Simulation summary

When cubic Mg3Ru2In5 intermetallic in I4_132 is calculated with DFT (r2SCAN), the computed bandgap energy is 0.0 eV. We ran HISS+SOC on tetragonal ZrIr2Co intermetallic in P4/mmm (-3.6% biaxial strain in the (100) plane, other dimensions held) and found that its computed bandgap energy is 0.0 eV. When monoclinic calcium rhodium vanadium oxide (Ca2RhVO6) in P2_1/c is calculated with hybrid DFT (HSE06), the computed bandgap energy is 1.7 eV. When the (001) surface of orthorhombic lanthanum oxide (LaO3) in Cmcm (6.2 Å film) is calculated with hybrid DFT (HSE06), the computed bandgap energy is 0.0 eV. When monoclinic Mg2ZnCd3Se4Te2 in Cm is calculated with hybrid DFT (HSE06), the computed bandgap energy is 1.6 eV. When double perovskite Cs2AgAuCl6 in I4/mmm is calculated with DFT (PBEsol), the computed bandgap energy is 0.5 eV. When tetragonal calcium tungsten oxide in I4_1/a is calculated with hybrid DFT (HSE06), the computed bandgap energy is 5.7 eV. When cubic potassium lithium lutetium chloride (K2LiLuCl6) in Fm-3m is calculated with hybrid DFT (HSE06), the computed bandgap energy is 6.5 eV. We ran GW (G₀W₀@r²SCAN) on SiGe in P-6m2 (+1.5% biaxial strain in the (10-10) plane, other dimensions held) and found that its computed bandgap energy is 0.9 eV. When Si0.5Ge0.5 (alloy, amorphous) is measured, the optical gap is 1.45 eV (film, hydrogenated a-Si,Ge:H, about 50 at.% Ge, glow discharge, Tauc plot). When monoclinic lanthanum yttrium iridium oxide (LaYIrO5) in C2/m is calculated with hybrid DFT (HSE06), the computed bandgap energy is 1.4 eV. We ran r²SCAN+SOC on hexagonal hafnium bismuth arsenide (Hf6Bi2As) in P-62m and found that its computed bandgap energy is 0.0 eV. When monoclinic chromium tantalate in P2/c is calculated with hybrid DFT (HSE06), the computed bandgap energy is 4.0 eV. Measurements on CrTaO4 (alloy, P42/mnm) find a band gap of 2.82 eV (UV-vis diffuse reflectance). We ran HSE06+D3 on NaCl-type lanthanum nitride and found that its computed bandgap energy is 0.5 eV. We ran DFT-LDA on InAl3STe5 in Cm and found that its computed bandgap energy is 0.8 eV. When monoclinic Be2GeCl6 in C2/c is calculated with hybrid DFT (HSE06), the computed bandgap energy is 4.3 eV. When orthorhombic ZrCoNi intermetallic in Imma is calculated with DFT (r2SCAN), the computed bandgap energy is 0.0 eV. We ran PBEsol+DMFT on tetragonal Co8Pt intermetallic in I4/mmm (-0.5% uniaxial strain along [110]) and found that its computed bandgap energy is 0.0 eV. When orthorhombic SrNi2AsN in Cmcm is calculated with hybrid DFT (HSE06), the computed bandgap energy is 0.0 eV. When TaNiPtCu in I-4m2 is calculated with DFT (r2SCAN), the computed bandgap energy is 0.0 eV. When In3Al2PSb4 in C2 (+3% biaxial strain in the (001) plane, other dimensions held) is calculated with hybrid DFT (HSE06), the computed bandgap energy is 0.6 eV. We ran DFT (PBEsol) on Ge3SiO8 in Immm and found that its computed bandgap energy is 2.3 eV. We ran hybrid DFT (HSE06) on hexagonal aluminum diboride in P6/mmm (+2% uniaxial strain along [11-20]) and found that its computed bandgap energy is 0.0 eV. When Ra2WO5 in Pnma is calculated with hybrid DFT (HSE06), the computed bandgap energy is 4.2 eV. We ran hybrid DFT (HSE06) on tetragonal Li2U3O7(PO4)2 in I4_1/amd and found that its computed bandgap energy is 4.5 eV.